Ca in 200 nm of Ga21In15N36, doped to 4e16 cm⁻³
functional: VASP (PBE+U)
level above the valence edge: 0.4558 eV
log10 of the dark current: -26.3 A/cm²

Co2Y4Ca (P-3m1)
functional: r2SCAN meta-GGA
largest atomic moment: 1.56 μB
magnetisation: 0.24 T
size of the spin polarisation at Fermi level: 27 %
lead of parallel spins over the best other order: 5 meV per magnetic atom

NbTeCl (R3m)
functional: r²SCAN+rVV10
net magnetic moment: 0.00 μB per atom

AlBN2 (R3m), (11-20) plane strained biaxially by -2%
functional: GGA-PBEsol
lattice constant a: 2.814 Å
lattice constant c: 13.74 Å
density: 3.421 g/cm³
mean distance to the nearest neighbour: 1.613 Å
shortest distance from Al to its first shell of neighbours: 1.788 Å
longest distance from Al to its first shell of neighbours: 1.849 Å

ZnBeSe2 (R3m), (0001) plane strained biaxially by +1.5%
functional: GGA-PBEsol
strain normal to the (0001) plane: -0.808 %

Ra2ZnP2 (Ibam)
functional: r²SCAN+rVV10
net magnetic moment: 0.00 μB per atom

IrRuCsAs2 (I-4m2)
functional: r2SCAN meta-GGA
density: 7.86 g/cm³
energy above competing phases: -56 meV/atom
cohesive energy: 4.55 eV/atom
states at Fermi level: 0.22 per eV per atom

Ni2CoMnB4 (Pmm2)
functional: r2SCAN meta-GGA
density: 7.16 g/cm³
energy above competing phases: 32 meV/atom
cohesive energy: 5.54 eV/atom
states at Fermi level: 0.36 per eV per atom

magnesium silicon nitride (R-3m)
functional: GGA-PBEsol
computed smallest direct gap: 5.145 eV
experiment: MgSiN2 (Pna21): smallest direct gap 6.35 eV (film, optical transmittance)

hexagonal close-packed osmium
functional: GGA-PBEsol
lowest optical phonon at the zone centre (negative if imaginary): 168.6 cm⁻¹
resistivity from phonons at 300 K (in the basal plane): 8.040 μΩ cm
resistivity from phonons at 300 K (along c): 5.384 μΩ cm
electron-phonon coupling constant λ: 0.412
electrons' mean free path at 300 K: 8.689 nm
experiment: resistivity 9.5 μΩ cm (hcp, 273 K), resistivity 9.66 μΩ cm (hcp, 298 K), electron–phonon coupling constant 0.39 (by McMillan's formula)

BiBa2Cs (R-3m)
functional: r²SCAN+rVV10
volume: 73.7 Å³ per atom

PbGe2C (P-6m2)
functional: r2SCAN meta-GGA
remark: doubtful: it includes the strain energy of another functional's geometry
formation energy: 0.63 eV per atom

MoW2Ta (Pmmm)
functional: GGA-PBEsol
volume: 16.0 Å³ per atom

4H-zinc sulfide(11-20) surface, 3.8 Å slab
functional: DFT-LDA
remark: doubtful: it includes the strain energy of another functional's geometry
surface energy: 0.53 J/m²

AlCoAc2O6 (Fm-3m), temperature: 300
functional: r²SCAN+U
share of the heat-carrying phonons' scattering that is by four-phonon collisions at 300 K by the Boltzmann equation in r2SCAN+U: 5 %
free path beyond which half of the heat is carried at 300 K by the Boltzmann equation in r2SCAN+U: 37.3 nm

NaNi2O4 (C2/m)
functional: r2SCAN meta-GGA
formation energy: -1.23 eV per atom